{"formula": "Zn₉Ag₂Pd", "sg": "P-1, no. 2", "xc": "r2SCAN", "plasma frequency [eV]": 7.00, "rms Fermi velocity [×10⁵ m/s]": 11.1, "resistivity times mean free path [×10⁻¹⁶ Ω m²]": 11.7, "lowest plasma frequency [eV]": 6.44, "highest plasma frequency [eV]": 7.53, "resistivity times mean free path along best axis [×10⁻¹⁶ Ω m²]": 10.5}
{"formula": "Al₈FeSc₂", "sg": "P4/mmm, no. 123", "xc": "r2SCAN", "plasma frequency [eV]": 3.27, "rms Fermi velocity [×10⁵ m/s]": 4.73, "resistivity times mean free path [×10⁻¹⁶ Ω m²]": 23.6, "lowest plasma frequency [eV]": 3.19, "highest plasma frequency [eV]": 3.31, "resistivity times mean free path along best axis [×10⁻¹⁶ Ω m²]": 23.2}
{"formula": "IrBa₃Cl₂", "sg": "C2/m, no. 12", "xc": "r2SCAN+rVV10", "plasma frequency [eV]": 1.18, "rms Fermi velocity [×10⁵ m/s]": 1.68, "resistivity times mean free path [×10⁻¹⁶ Ω m²]": 62.9, "lowest plasma frequency [eV]": 1.07, "highest plasma frequency [eV]": 1.24, "resistivity times mean free path along best axis [×10⁻¹⁶ Ω m²]": 56.5}
{"formula": "Zn₃Mo₃N", "sg": "Fd-3m, no. 227", "xc": "r2SCAN", "plasma frequency [eV]": 2.42, "rms Fermi velocity [×10⁵ m/s]": 2.32, "resistivity times mean free path [×10⁻¹⁶ Ω m²]": 20.5}
{"formula": "In₃AgPtPdY₃", "sg": "P-6, no. 174", "xc": "r2SCAN", "plasma frequency [eV]": 3.64, "rms Fermi velocity [×10⁵ m/s]": 4.97, "resistivity times mean free path [×10⁻¹⁶ Ω m²]": 20.8, "lowest plasma frequency [eV]": 2.76, "highest plasma frequency [eV]": 4.96, "resistivity times mean free path along best axis [×10⁻¹⁶ Ω m²]": 12.1}
{"formula": "In", "sg": "Fmmm", "xc": "r2SCAN", "plasma frequency [eV]": 9.82, "rms Fermi velocity [×10⁵ m/s]": 15.0, "resistivity times mean free path [×10⁻¹⁶ Ω m²]": 7.97, "lowest plasma frequency [eV]": 9.47, "highest plasma frequency [eV]": 10.01, "resistivity times mean free path along best axis [×10⁻¹⁶ Ω m²]": 7.64, "experiment": "In (I4/mmm): plasma energy 10.9 eV (unrestricted Drude plus two-Lorentz fit)"}
{"formula": "Bi₂GaSc₆", "sg": "P-62m, no. 189", "xc": "r2SCAN", "plasma frequency [eV]": 1.57, "rms Fermi velocity [×10⁵ m/s]": 1.84, "resistivity times mean free path [×10⁻¹⁶ Ω m²]": 42.4, "lowest plasma frequency [eV]": 1.21, "highest plasma frequency [eV]": 2.12, "resistivity times mean free path along best axis [×10⁻¹⁶ Ω m²]": 25.1}
{"formula": "CaPdAs", "sg": "P63/mmc", "xc": "r2SCAN", "plasma frequency [eV]": 5.01, "rms Fermi velocity [×10⁵ m/s]": 5.08, "resistivity times mean free path [×10⁻¹⁶ Ω m²]": 13.0, "lowest plasma frequency [eV]": 2.23, "highest plasma frequency [eV]": 5.93, "resistivity times mean free path along best axis [×10⁻¹⁶ Ω m²]": 10.4}
{"formula": "GaPt₃La₂Ge₄", "sg": "P-4m2, no. 115", "xc": "r2SCAN", "plasma frequency [eV]": 4.54, "rms Fermi velocity [×10⁵ m/s]": 6.57, "resistivity times mean free path [×10⁻¹⁶ Ω m²]": 16.4, "lowest plasma frequency [eV]": 2.88, "highest plasma frequency [eV]": 5.17, "resistivity times mean free path along best axis [×10⁻¹⁶ Ω m²]": 13.0}
{"formula": "ScLa₂CaTe₄", "sg": "P2/m, no. 10", "xc": "r2SCAN+rVV10", "plasma frequency [eV]": 3.66, "rms Fermi velocity [×10⁵ m/s]": 5.20, "resistivity times mean free path [×10⁻¹⁶ Ω m²]": 20.5, "lowest plasma frequency [eV]": 3.46, "highest plasma frequency [eV]": 3.78, "resistivity times mean free path along best axis [×10⁻¹⁶ Ω m²]": 19.3}
{"formula": "CaLaY2Ru", "sg": "P4/mmm", "xc": "r2SCAN", "plasma frequency [eV]": 2.88, "rms Fermi velocity [×10⁵ m/s]": 3.98, "resistivity times mean free path [×10⁻¹⁶ Ω m²]": 25.6, "lowest plasma frequency [eV]": 2.61, "highest plasma frequency [eV]": 3.36, "resistivity times mean free path along best axis [×10⁻¹⁶ Ω m²]": 19.2}
{"formula": "Ni₂YGe₃", "sg": "I4/mmm, no. 139", "xc": "r2SCAN", "plasma frequency [eV]": 4.26, "rms Fermi velocity [×10⁵ m/s]": 4.80, "resistivity times mean free path [×10⁻¹⁶ Ω m²]": 13.8, "lowest plasma frequency [eV]": 3.53, "highest plasma frequency [eV]": 4.58, "resistivity times mean free path along best axis [×10⁻¹⁶ Ω m²]": 11.8}
{"formula": "Bi₂Sr", "sg": "P2₁/m, no. 11", "xc": "r2SCAN+rVV10", "plasma frequency [eV]": 2.15, "rms Fermi velocity [×10⁵ m/s]": 5.05, "resistivity times mean free path [×10⁻¹⁶ Ω m²]": 59.2, "lowest plasma frequency [eV]": 1.27, "highest plasma frequency [eV]": 2.72, "resistivity times mean free path along best axis [×10⁻¹⁶ Ω m²]": 40.9}
{"formula": "RhY₆Te₅", "sg": "C2/m, no. 12", "xc": "r2SCAN+rVV10", "plasma frequency [eV]": 1.43, "rms Fermi velocity [×10⁵ m/s]": 2.21, "resistivity times mean free path [×10⁻¹⁶ Ω m²]": 57.4, "lowest plasma frequency [eV]": 1.23, "highest plasma frequency [eV]": 1.59, "resistivity times mean free path along best axis [×10⁻¹⁶ Ω m²]": 50.6}
{"formula": "Sc₈C₃O", "sg": "R-3m, no. 166", "xc": "r2SCAN", "plasma frequency [eV]": 2.85, "rms Fermi velocity [×10⁵ m/s]": 3.28, "resistivity times mean free path [×10⁻¹⁶ Ω m²]": 19.8, "lowest plasma frequency [eV]": 1.49, "highest plasma frequency [eV]": 3.33, "resistivity times mean free path along best axis [×10⁻¹⁶ Ω m²]": 14.5}
{"formula": "GaAgCoLa₂", "sg": "P2₁/m, no. 11", "xc": "r2SCAN", "plasma frequency [eV]": 2.38, "rms Fermi velocity [×10⁵ m/s]": 2.65, "resistivity times mean free path [×10⁻¹⁶ Ω m²]": 25.0, "lowest plasma frequency [eV]": 1.97, "highest plasma frequency [eV]": 2.74, "resistivity times mean free path along best axis [×10⁻¹⁶ Ω m²]": 19.4}
{"formula": "Pt₂ScSr", "sg": "R-3m, no. 166", "xc": "r2SCAN", "plasma frequency [eV]": 3.53, "rms Fermi velocity [×10⁵ m/s]": 4.74, "resistivity times mean free path [×10⁻¹⁶ Ω m²]": 20.2, "lowest plasma frequency [eV]": 3.39, "highest plasma frequency [eV]": 3.79, "resistivity times mean free path along best axis [×10⁻¹⁶ Ω m²]": 17.4}
{"formula": "InZn₂Ti₃", "sg": "P4/mmm, no. 123", "xc": "r2SCAN", "plasma frequency [eV]": 3.73, "rms Fermi velocity [×10⁵ m/s]": 4.61, "resistivity times mean free path [×10⁻¹⁶ Ω m²]": 17.4, "lowest plasma frequency [eV]": 2.24, "highest plasma frequency [eV]": 4.29, "resistivity times mean free path along best axis [×10⁻¹⁶ Ω m²]": 13.4}
{"formula": "Ga₂Ir₂Ba₂B", "sg": "C2/m, no. 12", "xc": "r2SCAN", "plasma frequency [eV]": 2.88, "rms Fermi velocity [×10⁵ m/s]": 3.70, "resistivity times mean free path [×10⁻¹⁶ Ω m²]": 24.1, "lowest plasma frequency [eV]": 2.63, "highest plasma frequency [eV]": 3.08, "resistivity times mean free path along best axis [×10⁻¹⁶ Ω m²]": 21.9}
{"formula": "RhRuMnV", "sg": "F-43m, no. 216", "xc": "r2SCAN", "plasma frequency [eV]": 2.85, "rms Fermi velocity [×10⁵ m/s]": 4.38, "resistivity times mean free path [×10⁻¹⁶ Ω m²]": 29.9, "spin polarisation of current [%]": -27}
{"formula": "GaCu₄P₁₀", "sg": "R3m, no. 160", "xc": "r2SCAN", "plasma frequency [eV]": 2.29, "rms Fermi velocity [×10⁵ m/s]": 3.42, "resistivity times mean free path [×10⁻¹⁶ Ω m²]": 32.6, "lowest plasma frequency [eV]": 2.00, "highest plasma frequency [eV]": 2.43, "resistivity times mean free path along best axis [×10⁻¹⁶ Ω m²]": 29.5}
{"formula": "SrMgZrPt2", "sg": "I-4m2", "xc": "r2SCAN", "plasma frequency [eV]": 3.21, "rms Fermi velocity [×10⁵ m/s]": 3.50, "resistivity times mean free path [×10⁻¹⁶ Ω m²]": 18.0, "lowest plasma frequency [eV]": 3.02, "highest plasma frequency [eV]": 3.30, "resistivity times mean free path along best axis [×10⁻¹⁶ Ω m²]": 17.0}
{"formula": "Zn₂Ag₃Mg₂", "sg": "C2/m, no. 12", "xc": "r2SCAN", "plasma frequency [eV]": 7.20, "rms Fermi velocity [×10⁵ m/s]": 11.7, "resistivity times mean free path [×10⁻¹⁶ Ω m²]": 11.7, "lowest plasma frequency [eV]": 6.28, "highest plasma frequency [eV]": 7.87, "resistivity times mean free path along best axis [×10⁻¹⁶ Ω m²]": 10.1}
{"formula": "Ni4IrZn3", "sg": "Pmma", "xc": "r2SCAN", "plasma frequency [eV]": 2.45, "rms Fermi velocity [×10⁵ m/s]": 1.92, "resistivity times mean free path [×10⁻¹⁶ Ω m²]": 17.9, "lowest plasma frequency [eV]": 1.76, "highest plasma frequency [eV]": 3.29, "resistivity times mean free path along best axis [×10⁻¹⁶ Ω m²]": 10.3}